Simulation summary

Q: What does HSE06+D3(BJ) give for C4H4Br2HgN2 in #15?
A: The formation energy from the elements is -0.10 eV atom⁻¹.

Task: estimate the DFT-r2SCAN result for CuCoY2C in #123.
Answer: stiffness matrix element C11 222 GPa, stiffness matrix element C12 40.4 GPa, stiffness matrix element C13 30.4 GPa, stiffness matrix element C33 310 GPa, stiffness matrix element C44 36.3 GPa and stiffness matrix element C66 41.6 GPa

Task: estimate the DFT (LDA) result for PtSi2 in #225.
Answer: frequency of the lowest Γ-point optical mode (negative values denote imaginary frequencies) 256.0 cm^-1

Task: estimate the DFT-r2SCAN result for Zr4ZnSnC2 in P-6m2.
Answer: bandwidth of hyperbolic dispersion 0.00 eV and ⟨ε_2^inter⟩ (800–2500 nm) 34

Q: What does r2SCAN with HSE06 band edges give for silicon-site aluminum (AlSi) in orthorhombic Ru2Si3 (site 8d at 0.18 0.06 0.59)?
A: The (0/-1) charge transition level above the VBM is 0.00 eV and the (0/-1) charge transition level below the CBM is 1.09 eV.

Task: estimate the r2SCAN shifted to the HSE06 gap result for Rb2NaHoF6 in I4/m.
Answer: static refractive index n(0) 1.44, ε_inf 2.07, real refractive index (589 nm) 1.44, birefringence in the long-wavelength limit 0.001, Δn at 589 nm 0.001 and Abbe coefficient 100

Task: estimate the MACE-MPA-0 (machine-learned potential) result for L12 TiAl3 in Pm-3m.
Answer: speed of sound (longitudinal, polycrystalline) 7.679 km/s, S-wave velocity of the polycrystalline material 4.392 km/s and Debye temperature (elastic) 582.3 K
As measured, TiAl3 (I4/mmm) has a Debye temperature of 681 K (single crystal, 295 K, from elastic constants, ultrasonic velocities).

Task: estimate the DFT-r2SCAN result for Cu3Pt2 in #12.
Answer: stiffness matrix element C44 82.1 GPa, stiffness matrix element C55 47.5 GPa, stiffness matrix element C66 75.4 GPa, stiffness matrix element C15 30.7 GPa, stiffness matrix element C25 -0.2 GPa and stiffness matrix element C35 -17.9 GPa

Task: estimate the DFT-PBEsol result for AuAlMn2 in #123 (on the lattice of Mn2AlZn).
Answer: average nearest-neighbor distance ⟨d_NN⟩ 2.534 Å and mean Au-site bond distance (CN = 8) 2.534 Å

Q: What does DFT-r2SCAN give for Ga4InMg3 in #51?
A: The reflectance at 450 nm is 85 %, the reflectance at 550 nm is 85 %, the reflectance at 633 nm is 85 % and the reflectance at 650 nm is 86 %.

Task: estimate the DD-RSH-CAM result for CoSrO6Br in #149.
Answer: calculated E_gap 4.69 eV

Q: What does r2SCAN and r2SCAN+rVV10 give for PdGeS3 in #12?
A: The ε_inf is 7.17, the lattice contribution to the static dielectric constant is 1.03, the optical index n is 2.68, the optical birefringence is 0.710, the optical reflectivity at photon energies below E_g is 0.208 and the electronic polarisability is 17.2 Å³ per formula unit.

Task: estimate the DFT-r2SCAN result for PtPd2Ru in #99.
Answer: ⟨ε_2^inter⟩ (800–2500 nm) 95

Task: estimate the LDA (VWN) result for Tl2MoNaF6 in #225.
Answer: net magnetic moment μ 0.30 μB/atom

Q: What does r2SCAN+rVV10 give for the (001) surface of UAgRbS3 in #63 (RbAgS-terminated, with S beneath, from the bulk band edges)?
A: The VBM depth below vacuum is 3.70 eV.

Q: What does r2SCAN+rVV10 give for a-Al0.62Lu0.38O1.5 (remark: a learned potential made the glass)?
A: The mass density ρ_m is 5.78 g/cm^3.